crystal  symmetry  functional  volume [Å³/atom]  experiment
Be2Mg2S3Te  No. 47  PET-OMat-S (machine-learned potential)  17.3  -
Fe4WHf  No. 216  r2SCAN  13.7  -
PbHgCu2Te4  No. 121  HSE06  31.2  -
Bi2Au3Cd5Pd8  No. 8  PBEsol  17.3  -
Ba5Sb2OS  No. 123  r²SCAN+rVV10  36.1  -
EuAmZrTiO6  F-43m  r²SCAN+U  13.0  -
WNiSr2O6  No. 87  r2SCAN  12.2  volume 12.22 Å³/atom (diffraction)
PdSeI2  No. 11  r²SCAN+D3(BJ)  28.3  -
RuInF6  No. 12  r²SCAN+rVV10  13.1  -
ordered HgS0.4Se0.6  No. 44  SOGGA  27.2  -
BeSiAs2  No. 29  HSE06  18.8  -
SnTi2  No. 194  r2SCAN  18.2  volume 17.81 Å³/atom (diffraction)